According to hybrid DFT (HSE06), CaCu₂O₄ [I4₁/amd] has a calculated least direct gap of 3.09 eV and a calculated band gap with spin-orbit coupling of 2.65 eV. At the HSE06+D3 level, SrZnOTe [P6₃mc] shows a calculated least direct gap of 3.06 eV, a calculated band gap with spin-orbit coupling of 2.77 eV, a density of 5.49 g/cm³ and an energy above competing phases of -9 meV/atom. According to hybrid DFT (HSE06), Np₂O₅ [C2/c] has a calculated least direct gap of 3.20 eV. As measured, Sr2InTaO6 (P21/c) has a band gap of 3.84 eV (powder, diffuse reflectance). At the DFT (r2SCAN) level, Sr₂InTaO₆ [P2₁/c] shows a calculated least direct gap of 4.93 eV and a calculated band gap with spin-orbit coupling of 4.76 eV. At the hybrid DFT (HSE06) level, LiCa3RuO6 [R-3c] shows a calculated least direct gap of 2.89 eV and a density of 4.11 g/cm³. At the hybrid DFT (HSE06) level, CdSeS [P213] shows a calculated least direct gap of 2.06 eV. At the hybrid DFT (HSE06) level, InSiS3 [R-3] shows a calculated least direct gap of 2.87 eV and a calculated band gap with spin-orbit coupling of 2.21 eV. According to hybrid DFT (HSE06), Na3Ca2WO6 [C2/m] has a calculated least direct gap of 1.88 eV. According to r2SCAN+U, FePtGaO6 [P-31c] has a calculated least direct gap of 0.17 eV and a calculated band gap with spin-orbit coupling of 0.00 eV. According to GW (G0W0 from r2SCAN), Ag₂ScInO₄ [P-3m1] has a calculated least direct gap of 3.27 eV, a quasiparticle weight at valence top of 0.76, a quasiparticle weight at conduction bottom of 0.80, a calculated band gap with spin-orbit coupling of 2.31 eV and a calculated least direct gap with spin-orbit coupling of 3.22 eV. At the hybrid DFT (HSE06) level, C₁₂H₂₀N₂O₆ [P-1] shows a calculated least direct gap of 6.23 eV and a calculated band gap with spin-orbit coupling of 6.15 eV. At the hybrid DFT (HSE06) level, ScUF₆ [Fm-3m] shows a calculated least direct gap of 2.53 eV. According to hybrid DFT (HSE06), K₈SrCaW₄ReO₂₀(AsO₄) [P1] has a calculated least direct gap of 3.99 eV, a density of 3.89 g/cm³ and an energy above competing phases of 22 meV/atom. According to r2SCAN+rVV10, Na2TlAsCl6 [R3] has a calculated least direct gap of 3.23 eV and a calculated band gap with spin-orbit coupling of 2.95 eV. At the hybrid DFT (HSE06) level, Cu₃NiPd₂O₆ [Pmmm] shows a calculated least direct gap of 1.26 eV. At the hybrid DFT (HSE06) level, Mg₃TeO₆ [R3] shows a calculated least direct gap of 5.15 eV, a calculated band gap with spin-orbit coupling of 5.04 eV and a calculated least direct gap with spin-orbit coupling of 5.14 eV. At the hybrid DFT (HSE06) level, MgZn₃N₂I₂ [Pbca] shows a calculated least direct gap of 3.12 eV. According to hybrid DFT (HSE06), Na₃UF₈ [I4/mmm] has a calculated least direct gap of 3.35 eV. According to hybrid DFT (HSE06), La4Ga2O9 [P21/c] has a calculated least direct gap of 5.37 eV, a density of 5.70 g/cm³ and an energy above competing phases of -20 meV/atom. According to r2SCAN+U, Ag2NiInF7 [Imma] has a calculated least direct gap of 1.77 eV. According to hybrid DFT (HSE06), LiPtH2F8 [P-1] has a calculated least direct gap of 1.88 eV. According to hybrid DFT (HSE06), AgMg₂InTe₄ [I-42m] has a calculated least direct gap of 2.03 eV, a density of 4.77 g/cm³ and an energy above competing phases of 5 meV/atom. Measurements on TlInSe2 (I4/mcm) find a band gap of 1.1 eV. Measurements on TlInSe2 (TlSe type, I4/mcm) find a smallest direct gap of 1.36 eV (single crystal, forbidden direct transition, extrapolated to zero pressure, optical absorption). According to hybrid DFT (HSE06), TlInSe₂ [R-3m] has a calculated least direct gap of 1.09 eV and a calculated band gap with spin-orbit coupling of 0.34 eV. At the hybrid DFT (HSE06) level, MnThI₆ [P-31m] shows a calculated least direct gap of 2.96 eV and a calculated band gap with spin-orbit coupling of 2.87 eV. According to hybrid DFT (HSE06), Sc₂SnTe₄ [R-3m] has a calculated least direct gap of 1.26 eV. As measured, Ag8GeS6 (Pna21) has a band gap of 1.39 eV (single crystal, photocurrent quantum yield spectra). At the hybrid DFT (HSE06) level, argyrodite Ag₈GeS₆ shows a calculated least direct gap of 1.54 eV and a calculated band gap with spin-orbit coupling of 1.52 eV. According to r2SCAN+rVV10, Rb2HgSeBr6 [I4/mmm] has a calculated least direct gap of 1.23 eV and a calculated band gap with spin-orbit coupling of 1.18 eV. According to hybrid DFT (HSE06), Li₂CuSb [F-43m] has a calculated least direct gap of 1.85 eV. According to hybrid DFT (HSE06), alpha-CoC₂O₄·2H₂O has a calculated least direct gap of 4.09 eV. According to hybrid DFT (HSE06), KLiZrO₃ [Cmcm] has a calculated least direct gap of 5.58 eV and a calculated band gap with spin-orbit coupling of 5.27 eV. According to hybrid DFT (HSE06), Zn₃BeTe₄ [P-43m] has a calculated least direct gap of 2.73 eV. At the r2SCAN+rVV10 level, HgNpSnCl₆ [P312] shows a calculated least direct gap of 0.75 eV and a calculated band gap with spin-orbit coupling of 0.64 eV.